With LDA, we obtain for a (001) surface slab of Ca1 In2 Ir4 Sn4 (film thickness ~14 Å, plane indexed on the ordered lattice) an electron work function of 4.86 eV.
With r2SCAN, we obtain for brannerite-type CdV2O6 in C2/m a formation energy per atom of -2.30 eV per atom.
With r2SCAN, we obtain for Ag1 K1 S2 Se1 Zr1 in P2_1/m (for T = 300 K) an upper cut-off frequency enclosing 50% of the integrated spectral thermal conductivity κ(ω) for 100 nm grains of 36 1/cm and an upper cut-off frequency enclosing 90% of the integrated spectral thermal conductivity κ(ω) for 100 nm grains of 176 1/cm.
With r2SCAN+rVV10, we obtain for Cs2Sc2NpTe6 in C2/m an energy separation to the next valence band of the same spin of 0.00 eV.
Calculations on As2 Fe1 Sc6 in P-62m with r2SCAN yield a Re εr at 633 nm wavelength of 1.7 and an imaginary part of the dielectric constant at a wavelength of 633 nm of 14.
With r2SCAN, we obtain for Ir1 O7 Y3 in P2_1/m an electron DOS mass mde of 9.1 m₀, an effective conduction band density of states (300 K) of 6.9e+20 cm⁻³, a separation between the lowest conduction band and the next one of the same spin of 0.00 eV, a hole effective mass mh* of 4.8 m₀, a hole density-of-states effective mass of 7.6 m₀ and a VB effective density of states at 300 K of 5.2e+20 cm⁻³.
With r2SCAN, we obtain for Cr5 Ni1 S8 in P-1 a closest Cr–S contact distance of 2.34 Å and a closest Ni–S contact distance of 2.42 Å.
Calculations on Al4 Pb2 Pt1 Sc2 in I4/mmm (keeping the Sc2PtAl4Ge2 lattice) with LDA yield a density of states within about 0.2 eV of the Fermi energy of 0.324 states/eV per atom.
Calculations on Nb1 O6 Pb2 Ti1 in P4/mmm (+1% equibiaxial strain in (001)) with PBEsol yield a density of states within about 0.2 eV of the Fermi energy of 0.250 states/eV per atom, an energy relative to the unstrained structure of 2.888 meV/atom and a direction-averaged in-plane stress σip (positive for tension) of 3.556 GPa.
With r2SCAN, we obtain for Ag2 K1 P1 S4 in I-42m a calculated band gap Eg of 1.57 eV. In the lab, it shows a band gap of 2.92 eV (powder, optical absorption edge).
With the RPA on the volume (on r2SCAN's orbitals), we obtain for Ag1 Al1 Hg2 Te4 in I-4 a RPA equilibrium volume of 32.49 A^3/atom.
With r2SCAN, we obtain for anti-B-sesquioxide-type Mg3N2 in C2/m a density of 2.91 g/cc and a crystal binding energy relative to isolated atoms of 3.77 eV per atom. When Mg3N2 (Ia-3) is measured, the cohesive energy is 442.96 kcal/mol, or 3.8417 eV per atom (enthalpy of atomisation at 298.15 K). When Mg3N2 (body-centred cubic, Ia-3) is measured, the density is 2.71 g/cm³.
With r2SCAN+rVV10, we obtain for C12H11N3O4 in P2_1 a b-axis electron effective mass of 1.4 m₀ and an electron effective mass along a direction 9° from [100] of 24 m₀.
Calculations on Li2 Mg3 Np1 S6 in C2/m with r2SCAN yield a ΔE_hull of 0.0 meV/atom, a crystal binding energy relative to isolated atoms of 4.24 eV per atom, a density of 3.84 g/cc and a formation energy E_f calculated with spin–orbit coupling (SOC) of -1.702 eV per atom.
Calculations on In5 Mg7 in C2/m with r2SCAN yield a mean Bader charge on magnesium atoms of 1.26 e and a mean Bader charge on indium atoms of -1.76 e.
With r2SCAN+rVV10, we obtain for a configurationally random alloy of Sb2S1.875Se1.125 in Pnma an average first-neighbour Sb–S interatomic distance of 2.58 Å and an average first-neighbour Sb–Se interatomic distance of 2.70 Å.
With r2SCAN with HSE06 band edges, we obtain for a carbon atom occupying a nitrogen lattice site in Ge1 Mg2 N4 Sn1 in Pmn2_1 (4b position, fractional coordinates 0.23, 0.82, 0.11) (remark: further charges may be stable) an ε(0/−) − Ev of 1.85 eV and an Ec − ε(0/−) of 0.88 eV.
Calculations on Lu1 O8 Rb1 S2 in P2/c with r2SCAN yield an electron–LO-phonon coupling constant αe of 3.19, an e⁻ polaron binding energy of 148 meV, a conduction-band polaron mass of 1.0 m₀ and an average ħω_LO of 44 meV.
Calculations on ScTiCo4Al2 in P4/mmm with r2SCAN yield an elastic shear modulus of 109 GPa, an E of 261 GPa, a Poisson ratio of 0.20, a density of 6.21 g/cc, a bulk modulus −V(∂P/∂V) of 146 GPa and a universal anisotropy factor AU of 0.07.
With r2SCAN+rVV10, we obtain for Ba2Cu2PuSe5 in C2/m a formation energy per atom of -1.58 eV per atom.
Calculations on NiRhCuSn in F-43m with HSE06 yield a calculated band gap Eg of 0.00 eV.
Calculations on F-43m CuBr(110) on I-42d AgInS2(110) with HSE06 (remark: this method missed its lab check) yield a VBO (CuBr relative to AgInS2) of 0.77 eV and a CBO (CuBr relative to AgInS2) of 1.49 eV.
With r2SCAN, we obtain for Cr2 Mn1 Na3 S6 in C2/m a depth of the other spin channel's band edge below the valence band maximum of 0.78 eV and an onset of opposite-spin states above the bottom of the conduction band of 1.09 eV.
Calculations on interstitial Y in YF3 in P63/m with r2SCAN with HSE06 band edges yield a ZPL energy for hole capture by the +2 charge state of 7.87 eV, a dFC (hole capture, initial charge state +2) of 2.26 eV, an average vibrational quantum for hole capture by a center of charge +2 of 39 meV, a lower bound on the Huang–Rhys factor S for hole capture in charge state +2 of 58.0 and a vertical emission energy for radiative hole capture by the +2 state of 5.61 eV.